First-principles data

amorphous Ni76Ta10P14 alloy (at.%) by DFT-r2SCAN (remark: a learned potential made the glass) -> harmonic heat capacity at 500 K 0.359 J/(g K), harmonic heat capacity at 600 K 0.363 J/(g K)
yavapaiite-type BaGe(PO4)2 [C2/m] by r2SCAN+rVV10 -> shear modulus 56 GPa, elastic modulus (E) 138 GPa
intermetallic PdAg4Au7 [P-1] by DFT-r2SCAN -> orbital-resolved DOS at EF for Pd 4d (eV⁻¹ per Pd atom) 0.31, orbital-resolved DOS at EF for Ag 4d (eV⁻¹ per Ag atom) 0.043, orbital-resolved DOS at EF for Au 5d (eV⁻¹ per Au atom) 0.074
KMgBO3 [P2_13] by a hybrid's calculation of manganese's light (HSE06 ΔSCF on r2SCAN+U's structure, scaled to measurement) -> photon energy of Mn(II) emission 1.96 eV